First-principles data

When AgCoF3 (#2) is calculated with r2SCAN+U and HSE06, the electronic permittivity is 2.57, the ionic permittivity is 4.13, the refractive index is 1.60, the birefringence is 0.005, the reflectance below the gap is 0.054 and the electronic polarisability is 5.71 Å³ per formula unit.
We ran r2SCAN+rVV10 on C12H8F2N2O2 (#2) and found that its volume is 9.6 Å³/atom.
When Pd2Cu2Sb (#166) is calculated with DFT (r2SCAN), the states at the Fermi level per eV per atom of its element (Pd 4d) is 0.26, the states at the Fermi level per eV per atom of its element (Cu 3d) is 0.11, the states at the Fermi level per eV per atom of its element (Sb 5s) is 0.055 and the states at the Fermi level per eV per atom of its element (Sb 5p) is 0.52.
We ran DFT (r2SCAN) on Ni4PdPt4 (I4/mmm) and found that its site moments (Ni) is 1.01 μB, its site moments (Pd) is 0.15 μB and its site moments (Pt) is 0.24 μB.
When SrPbO3 (#12) is calculated with DFT-PBEsol, the volume is 16.3 Å³/atom. Experiment gives SrPbO3 (Pnma) a volume of 14.54 Å³/atom (diffraction).
We ran DFT (r2SCAN) on the (011) surface of BeSiAsP (#25) (remark: may be polar) and found that its surface energy is 1.32 J/m2.
We ran DFT (r2SCAN) on Ba2YSnO6 (#225) and found that its mean Bader basin volume (Ba) is 23.6 Å³, its mean Bader basin volume (Y) is 11.7 Å³, its mean Bader basin volume (Sn) is 9.5 Å³ and its mean Bader basin volume (O) is 14.6 Å³.
When positive charge carriers (holes) in RbOH (#36) is calculated with HSE06 with spin–orbit coupling, the Seebeck coefficient at 300 K (doping 1e+18 per cm³) is 669 μV/K, the Seebeck coefficient at 300 K (doping 1e+19 per cm³) is 470 μV/K, the Seebeck coefficient at 300 K (doping 1e+20 per cm³) is 273 μV/K and the Seebeck coefficient at 300 K (doping 1e+21 per cm³) is 95 μV/K.
We ran r2SCAN+rVV10 on BaIn4I6 (#8) and found that its mean Bader basin volume (Ba) is 28.6 Å³, its mean Bader basin volume (In) is 31.3 Å³ and its mean Bader basin volume (I) is 48.9 Å³.
We ran HSE12 on a free-standing 2D crystal of CuC4N2H4Cl2 and found that its calculated widest gap near the Fermi level is 3.452 eV, its calculated gap between filled and empty levels is 3.452 eV and its largest spin moment on one atom is 0.726 μB.
We ran HSE12+SOC on Li2ThBi2 (P-3m1) (at 2 GPa) and found that its volume is 26.8 Å³/atom.
We ran r2SCAN+rVV10 on Y4CTe3 (#65) and found that its resistivity times mean free path along worst axis is 46.1 ×10⁻¹⁶ Ω m².
We ran vdW-DF2 on YSc2GaN (#123) (remark: doubtful: it includes the strain energy of another functional's geometry) and found that its energy of formation is -1.04 eV/atom.
When SrMgHgF6 (#163) is calculated with DFT (r2SCAN), the distance to the next valence band is 0.00 eV.
We ran r2SCAN+rVV10 on a-Sn0.65In0.29W0.06Ox (remark: a learned potential made the glass; this method failed its lab check; its conductivities tend to be low) and found that its Allen-Feldman thermal conductivity at 300 K is 0.782 W/(m K) and its thermal diffusivity at 300 K is 0.318 mm²/s.
When HfV2F8 (#12) is calculated with r2SCAN+U, the energy of formation is -3.44 eV/atom.
We ran DFT (r2SCAN) on Li4Hg3Bi (#139) and found that its reflectance (450 nm) is 74 %, its reflectance (550 nm) is 75 %, its reflectance (633 nm) is 74 % and its reflectance (650 nm) is 74 %.
When MgTiIrGa (#216) is calculated with DFT (r2SCAN), the volume is 14.9 Å³/atom.
When HfTiSe3Te (#156) is calculated with rVV10, the bulk modulus is 33 GPa.
We ran DFT (r2SCAN) on KSrCuH4 (P21/m) and found that its r2SCAN gap without the coupling is 2.84 eV.
When MoPt2Pd2 (#12) is calculated with WC, the calculated band gap is 0.00 eV.
When WFeRuZn (#216) is calculated with DFT (r2SCAN), the sizes of spin moments (with spin-orbit coupling, Fe) is 2.31 μB and the sizes of spin moments (with spin-orbit coupling, Ru) is 0.39 μB.
We ran DFT-PBEsol on beta-Ga2O3 (C2/m) and found that its volume is 10.6 Å³/atom. In the lab, Ga2O3 (C2/m) shows a volume of 10.44 Å³/atom (273 K, diffraction).
We ran DFT (r2SCAN) on Zr3GeO8 (#47) and found that its lattice constant a is 3.171 Å, its lattice constant b is 6.709 Å, its lattice constant c is 6.803 Å, its density is 5.442 g/cm³, its mean distance to the nearest neighbour is 2.021 Å and its mean distance from Zr to its 6 nearest neighbours is 2.087 Å.